Computed values

We ran HSE06 on AcNaO8Tc2 (I-4) and found that its calculated bandgap is 1.51 eV. We ran HSE06 on FeLaO4 (P-1) and found that its calculated bandgap is 3.44 eV. We ran HSE06 on In2OTi6 (P4/mmm) and found that its calculated bandgap is 0.00 eV. When LiLaAlPN4 (I-4) is calculated with HSE06, the calculated bandgap is 4.29 eV. When Cd2MgSe3 (Imm2) is calculated with HSE06, the calculated bandgap is 2.16 eV. Experimentally, bulk Pt3U (P63/mmc) has a band gap of 0 eV (a metal, no gap). When hexagonal Pt3U (0001) (slab thickness = 7.4 Å) is calculated with rVV10, the calculated bandgap is 0.00 eV. When FeCo4Mn8 (C2/m) (at 8 GPa) is calculated with HISS, the calculated bandgap is 0.00 eV. We ran r²SCAN on P2SY3 (Immm) and found that its calculated bandgap is 0.00 eV. When FeLa4Sb2Se10 (Pbcm) (geometry from r2SCAN plus rVV10 nonlocal correlation) is calculated with PBE0, the calculated bandgap is 2.41 eV. Experimentally, InMo3Se3 (P63/m) has a band gap of 0 eV (a metal, no gap). We ran HSE06 on InMo3Se3 (P63/m) and found that its calculated bandgap is 0.00 eV. When K3Sm2DyS6 (C2/m) is calculated with HSE06 (remark: 4f levels left out), the calculated bandgap is 3.16 eV. When Mg2Pb5Se2Te5 (R3m) is calculated with HSE06, the calculated bandgap is 0.86 eV. When AuYZn (Pnma) is calculated with HSE06, the calculated bandgap is 0.00 eV. When Li2TaBiO6 (R3) (+1.5% biaxial strain in the (0001) plane) is calculated with HSE06, the calculated bandgap is 2.99 eV. When NdSI (R-3m) is calculated with r²SCAN+rVV10 (remark: 4f levels left out), the calculated bandgap is 2.68 eV. When the (11-20) surface of RbCdInCl6 (P312) (10.0 Å film) is calculated with HSE06, the calculated bandgap is 4.66 eV. We ran DD-r²SCANH with spin-orbit coupling on inverse spinel magnesium orthostannate (Imma) and found that its calculated bandgap is 6.09 eV. When ordered In0.25Ga0.75P (P3m1) ((10-10) plane strained biaxially by -1.2%) is calculated with HSE06, the calculated bandgap is 1.57 eV. We ran HSE06 on BaEuMgSb2 (Cmc21) and found that its calculated bandgap is 0.35 eV. When F14Fe3Na5 (P4/mnc) is calculated with r²SCAN+U, the calculated bandgap is 3.43 eV. We ran HSE06 on ordered Sr0.5Ca0.5TiO3 (R3) and found that its calculated bandgap is 5.34 eV. When CsS8Y5 (C2/m) is calculated with HSE06, the calculated bandgap is 3.09 eV. When Hf4Rh3Zn (100) (I4/mmm) (slab thickness = 11.6 Å) is calculated with HSE06, the calculated bandgap is 0.00 eV. We ran HSE06 on H8Mo2Sr (Cm) and found that its calculated bandgap is 0.00 eV.